Calculations on the Co1 Rh1 Sn1 Ti1 (110) surface (space group F-43m, cubic) (4.4 Å film) with PBEsol+DMFT (remark: not the ground state) yield an electronic heat capacity coefficient γ of 10.336 mJ/(mol K²). Calculations on Ni2 Zr1 (space group I4/mmm, tetragonal) with PBEsol+DMFT yield an electronic heat capacity coefficient γ of 6.726 mJ/(mol K²). With PBEsol+DMFT, we obtain for Mn3 Si4 V9 (space group Pm-3m, cubic) an electronic heat capacity coefficient γ of 63.26 mJ/(mol K²). With PBEsol+DMFT, we obtain for Al1 Rh1 W1 (space group P3112, trigonal) an electronic heat capacity coefficient γ of 3.921 mJ/(mol K²). Calculations on As2 La2 O2 Ti1 Zn1 (space group P-4m2, tetragonal) (-0.75% uniaxial strain along [100]) with PBEsol+DMFT yield an electronic heat capacity coefficient γ of 13.024 mJ/(mol K²). Calculations on Ti2PdNi3Al2 (space group P3m1) (-2% uniaxial strain along [1-100]) with PBEsol+DMFT yield an electronic heat capacity coefficient γ of 17.984 mJ/(mol K²). Calculations on Mo1 P1 (space group Cmcm, orthorhombic) (on the lattice of CrP) with PBEsol+DMFT yield an electronic heat capacity coefficient γ of 2.328 mJ/(mol K²). In the lab, Mo1 P1 (P-6m2) shows a Sommerfeld coefficient of 2.38 mJ/(mol K²) (from the heat capacity, on a single crystal). With PBEsol+DMFT, we obtain for Sr2IrRuFe2Sn4 (space group C222) an electronic heat capacity coefficient γ of 99.57 mJ/(mol K²). With PBEsol+DMFT, we obtain for VFe2Pt2 (space group C2/m) (+2% uniaxial strain along [010], other dimensions held) an electronic heat capacity coefficient γ of 59.10 mJ/(mol K²). Calculations on WTiS3Te (space group P3m1) with PBEsol+DMFT yield an electronic heat capacity coefficient γ of 7.284 mJ/(mol K²). With PBEsol+DMFT, we obtain for TiCuAl3 (space group I4mm) an electronic heat capacity coefficient γ of 4.415 mJ/(mol K²). Calculations on Au2 In1 Ti3 (space group P4/mmm, tetragonal) with PBEsol+DMFT yield an electronic heat capacity coefficient γ of 24.552 mJ/(mol K²). With PBEsol+DMFT, we obtain for YNi2B2 (space group Fddd) (-2% uniaxial strain along [001]) an electronic heat capacity coefficient γ of 5.865 mJ/(mol K²). With PBEsol+DMFT, we obtain for Hf2 Se4 Te2 V1 (space group P3m1, trigonal) (on the lattice of Mo2VSe4Te2) an electronic heat capacity coefficient γ of 33.129 mJ/(mol K²). Calculations on ZrCo3Si2 (space group P6/mmm) with PBEsol+DMFT yield an electronic heat capacity coefficient γ of 8.514 mJ/(mol K²). Calculations on Mn2P (space group I4/mcm) with PBEsol+DMFT yield an electronic heat capacity coefficient γ of 15.213 mJ/(mol K²). Experimentally, Mn2P (P-62m) has a Sommerfeld coefficient of 23.7 mJ/(mol K²) (by adiabatic calorimetry). Calculations on Cu4 Ti3 (space group I4/mmm, tetragonal) with PBEsol+DMFT yield an electronic heat capacity coefficient γ of 16.226 mJ/(mol K²). With PBEsol+DMFT, we obtain for Ta2CrCu (space group Fm-3m) an electronic heat capacity coefficient γ of 9.268 mJ/(mol K²). Calculations on Ga1 Mo6 Pt1 (space group Pm-3, cubic) with PBEsol+DMFT yield an electronic heat capacity coefficient γ of 10.568 mJ/(mol K²). Calculations on Mo1 S2 (space group R-3m, rhombohedral) with PBEsol+DMFT yield an electronic heat capacity coefficient γ of 2.898 mJ/(mol K²). With PBEsol+DMFT, we obtain for Al5 Ta1 Ti2 (space group I4/mmm, tetragonal) an electronic heat capacity coefficient γ of 15.392 mJ/(mol K²). With PBEsol+DMFT, we obtain for Ca2 Nb1 O4 (space group I4/mmm, tetragonal) an electronic heat capacity coefficient γ of 11.018 mJ/(mol K²). Calculations on MgVBr6 (space group R-3) (-1.5% biaxial strain in the (0001) plane) with PBEsol+DMFT yield an electronic heat capacity coefficient γ of 71.496 mJ/(mol K²). With PBEsol+DMFT, we obtain for FeCoGe4 (space group Cmmm) an electronic heat capacity coefficient γ of 12.390 mJ/(mol K²).